With r2SCAN, we obtain for a (001)-oriented surface of Lu₆Ge₄O₁₇ (No. 13) (Lu termination above O and O, from the bulk band edges) an E_vac − E_VBM of 5.5 eV.

With TASK, we obtain for the (100) surface of MgCdZnS3 (Imm2) (7.9 Å film) an E_vac − E_VBM of 6.4 eV.

Calculations on a (100)-oriented surface of spinel manganese gallate (half a layer of Mn termination above 2 O, from the bulk band edges) with HSE06 yield an E_vac − E_VBM of 6.0 eV.

With r2SCAN, we obtain for a (010)-oriented surface of Rb₃AuPb₄ (No. 59) (half a layer of Rb termination above Pb, from the bulk band edges) (remark: The ionisation energy lies outside the usual range, so it may be wrong) an E_vac − E_VBM of 1.5 eV.

Calculations on a (001)-oriented surface of ordered Cd₀.₂Zn₀.₈Se (No. 119) (half a layer of Cd termination above Se, from the bulk band edges) with HSE06 yield an E_vac − E_VBM of 5.6 eV.

With r2SCAN+rVV10, we obtain for a (0001)-oriented surface of CdI2-type zirconium diselenide (Se termination above Zr, from the bulk band edges) an E_vac − E_VBM of 5.9 eV. Measurements on ZrSe2 (P-3m1) find a surface ionisation energy of 6.12 eV (single crystal, (001) face, photoemission).

Calculations on a (001)-oriented surface of BaAu₂SiSe₄ (No. 23) (thickness t = 4.1 Å) with r2SCAN yield an E_vac − E_VBM of 5.6 eV.

Calculations on a (100)-oriented surface of Zn₂Pt₃O₈ (No. 12) with r2SCAN yield an E_vac − E_VBM of 6.2 eV.

Calculations on a (11-2)-oriented surface of Ca₃HfZr₂N₆ (No. 12) (3 N termination above Ca₃HfZr₂, from the bulk band edges) with r2SCAN yield an E_vac − E_VBM of 3.5 eV.

Calculations on a (110)-oriented surface of Ag₂HgGeSeS₃ (No. 31) with r2SCAN yield an E_vac − E_VBM of 5.5 eV.

Calculations on a (11-20)-oriented surface of ordered Cd₀.₇₅Zn₀.₂₅S₀.₇₅Te₀.₂₅ (No. 156) (thickness t = 4.1 Å) with HSE06 yield an E_vac − E_VBM of 6.6 eV.

With HSE06, we obtain for a (110)-oriented surface of CuInTeS (No. 9) (Te termination above In, from the bulk band edges) an E_vac − E_VBM of 5.3 eV.

Calculations on a (101)-oriented surface of Hf₂NiRuSb₂ (No. 122) (Ni termination above HfSb and Ni, from the bulk band edges) with r2SCAN yield an E_vac − E_VBM of 4.0 eV.

Calculations on a (10-10)-oriented surface of rubidium nickel tribromide (RbNiBr₃) (No. 194) (RbBr termination above 2 Br, from the bulk band edges) with r2SCAN+U+rVV10 yield an E_vac − E_VBM of 5.9 eV.

Calculations on a (010)-oriented surface of AcHO₂ (No. 11) (thickness t = 12.2 Å) with PBEsol yield an E_vac − E_VBM of 3.9 eV.

With HISS+SOC, we obtain for the (010) surface of Sn2Ge3Se4Te (Cm) (4.1 Å film) an E_vac − E_VBM of 5.4 eV.

Calculations on the (010) surface of Y2As4O9 (P-1) (ending in O over Y, from the bulk band edges) with HSE06 yield an E_vac − E_VBM of 6.5 eV.

With r2SCAN+rVV10, we obtain for a (001)-oriented surface of HfSe₂S (No. 11) an E_vac − E_VBM of 5.8 eV.

Calculations on a (10-10)-oriented surface of hexagonal antiperovskite Ba₃SbN (No. 194) (Sb termination above Ba, from the bulk band edges) with HSE06 yield an E_vac − E_VBM of 3.4 eV.

With r2SCAN, we obtain for a (111)-oriented surface of Bi₂BeO₄ (No. 70) an E_vac − E_VBM of 4.3 eV.

Calculations on a (20-1)-oriented surface of MnC₂O₄·2H₂O (No. 15) (2 H termination above O, from the bulk band edges) with r2SCAN+U+rVV10 yield an E_vac − E_VBM of 5.1 eV.

Calculations on a two-dimensional structure of PbCdI₄ (No. 12) (2-layer) with LDA yield an E_vac − E_VBM of 6.3 eV.

With HSE06, we obtain for a (10-10)-oriented surface of alpha-mercury sulfide (half a layer of S termination above Hg, from the bulk band edges) an E_vac − E_VBM of 6.4 eV. Experiment gives HgS (phase not stated) a surface ionisation energy of 5.9 eV (photoelectric threshold).

Calculations on a (210)-oriented surface of ordered Mg₀.₇₅Zn₀.₂₅O (No. 215) (half a layer of Mg termination above 2 O, from the bulk band edges) with HSE06 yield an E_vac − E_VBM of 6.3 eV.

Calculations on a (010)-oriented surface of M'-terbium tantalate with r2SCAN (remark: 4f levels left out) yield an E_vac − E_VBM of 7.8 eV.

Calculations on a (010)-oriented surface of ordered Mg₀.₇₅Zn₀.₂₅Se (No. 31) with r2SCAN yield an E_vac − E_VBM of 6.4 eV.

Calculations on a (101)-oriented surface of Ca₄FeN₄ (No. 73) (half a layer of N termination above CaN, from the bulk band edges) with r2SCAN yield an E_vac − E_VBM of 3.2 eV.